Researchers measured VO2 (R, P42/mnm, Z = 2) and found that its cell volume is 59.21 Å³, or 9.87 Å³ per atom.
Researchers measured Co (P63/mmc, 2 atoms per cell, diffraction) and found that its cell volume is 22.15 Å³, or 11.07 Å³ per atom.
Researchers measured SrSn3 (Mg3In type, R-3m, hexagonal axes, Z = 12) and found that its cell volume is 1377 Å³, or 28.68 Å³ per atom.
When Ba4NbMn3O12 (12R hexagonal perovskite, R-3m, hexagonal axes, Z = 3, 300 K, hexagonal setting, synchrotron powder XRD) is measured, the cell volume is 801.6 Å³, or 13.36 Å³ per atom.
Researchers measured Cd3SiO5 (P4/nmm, Z = 2) and found that its cell volume is 231.4 Å³, or 12.86 Å³ per atom.
When Tl2HgSiSe4 (I-42m, Z = 2) is measured, the cell volume is 428.4 Å³, or 26.77 Å³ per atom.
Researchers measured CeCd3P3 (hexagonal ScAl3C3-type, P63/mmc, Z = 2, 300 K, powder X-ray diffraction) and found that its cell volume is 332.1 Å³, or 23.72 Å³ per atom.
When CoB3W3 (Cmcm, Z = 4, diffraction) is measured, the cell volume is 286.7 Å³, or 10.24 Å³ per atom.